Simulation summary

DFT-PBE run on cubic CsK₃I₄ in Pm3̄m, no. 221 finished: volume = 50.6 Å3/atom
DFT-PBEsol run on orthorhombic Nb₂WMoO₈ in Pmmm, no. 47 finished: volume = 11.3 Å3/atom
DFT-r2SCAN run on CaYO(BO3) in Pnma finished: ρ = 3.77 g/cc, energy above the convex hull of competing phases = -8 meV/atom, atomisation energy per atom = 6.78 eV atom⁻¹
DFT-PBE run on Ba2MgSi in P4/nmm finished: volume = 36.8 Å3/atom
r²SCAN+U run on KAg2FeV2O8 in P-3 finished: maximum on-site magnetic moment = 4.03 μB, μ_0M_s = 0.00 T, magnetic energy difference ΔE = E_other − EFM (lowest-energy other order) = -1 meV per magnetic atom; vs lab value: ordered moment = 3 μB (for Fe, 1.5 K, neutron powder diffraction)
DFT-r2SCAN run on CaCuP in P63/mmc finished: volume = 18.3 Å3/atom
DFT-PBE run on tetragonal Sc₂CrRh₅B₂ in P4/mbm, no. 127 finished: ρ = 8.37 g/cc, energy above the convex hull of competing phases = 39 meV/atom, atomisation energy per atom = 6.04 eV atom⁻¹, total density of states (TDOS) at EF = 0.49 per eV per atom
HSE06@PBE run on rock-salt MgS in Fm-3m finished: calculated direct band gap = 4.740 eV